Calculated properties

crystal  space group  case  expt.  method  remark  highest optical phonon frequency at Γ [cm-1]
pyrite-type OsS2  Pa-3  -  -  PET-OMAD-S (machine-learned potential)  without LO-TO splitting  451
pyrite-type RuSe₂  -  pressure: 1.5 GPa  -  DFT-PBEsol  without LO-TO splitting  288
NaHg₂  P6/mmm, no. 191  -  -  PET-OMAD-S (machine-learned potential)  without LO-TO splitting  128
Li₂Si₆O₁₃  Aem2, no. 39  -  -  r²SCAN+rVV10  without LO-TO splitting  1240
Y₂O₃  R3̄c, no. 167  -  Y2O3 (Ia-3): highest zone-centre phonon 592 cm⁻¹ (powder, Raman)  DFT-r2SCAN  without LO-TO splitting  586
Li₂MgTl  Fm3̄m, no. 225  -  -  PET-OMAD-S (machine-learned potential)  without LO-TO splitting  317
KCd4P3  R-3m  -  -  DFT-r2SCAN  without LO-TO splitting  270
Ti  P6/mmm  -  -  SevenNet-l3i5 (machine-learned potential)  without LO-TO splitting  119
WPtGe₂  Fm3̄m, no. 225  -  -  PET-MAD-S 1.6 (machine-learned potential)  without LO-TO splitting  193
WC-type ZrTe  -  -  -  DFT-PBE  without LO-TO splitting  202
2H-SiC  P6₃mc, no. 186  [0001] axis strained uniaxially by +1.2%  unstrained SiC (3C (zinc blende), F-43m): highest zone-centre phonon 797.5 cm⁻¹ (292 K, FTIR reflectance)  DFT-PBEsol  without LO-TO splitting  807
NiAsSe  P2₁3, no. 198  -  -  PET-OMAD-S (machine-learned potential)  without LO-TO splitting  245
CdZn2S3  I-4m2  -  -  DFT-PBEsol  without LO-TO splitting  317
K₂Na₂Se₃S₃  P2₁, no. 4  -  -  r²SCAN+rVV10  without LO-TO splitting  380
LiMgZn₃P₃  Cm, no. 8  -  -  r²SCAN+rVV10  without LO-TO splitting  406
CoMoSi₄  P4/mmm, no. 123  -  -  DFT-PBEsol  without LO-TO splitting  518
cubic perovskite KTaO₃  -  -  highest zone-centre phonon 543 cm⁻¹ (powder, 300 K, infrared reflectivity)  PET-OMAD-S (machine-learned potential)  without LO-TO splitting  525
ScNbO₄  I4₁/amd, no. 141  -  -  DFT-r2SCAN  without LO-TO splitting  930
Tl₂BiBr₅  Pnma, no. 62  -  -  r²SCAN+rVV10  without LO-TO splitting  157
HfZrN2  P-6m2  -  -  DFT-PBEsol  without LO-TO splitting  653
K3Ba3AsP2  P-62m  -  -  r²SCAN+rVV10  without LO-TO splitting  209
β-CoAl  -  [110] axis strained uniaxially by +2.25%  -  DFT-PBE  without LO-TO splitting  340
c-BN  -  pressure: 10 GPa  BN (zinc blende, F-43m) at ambient pressure: highest zone-centre phonon 1055 cm⁻¹ (UV Raman)  PET-OMAD-S (machine-learned potential)  without LO-TO splitting  1060
InBP₂  R3̄m, no. 166  -  -  DFT-PBEsol  without LO-TO splitting  403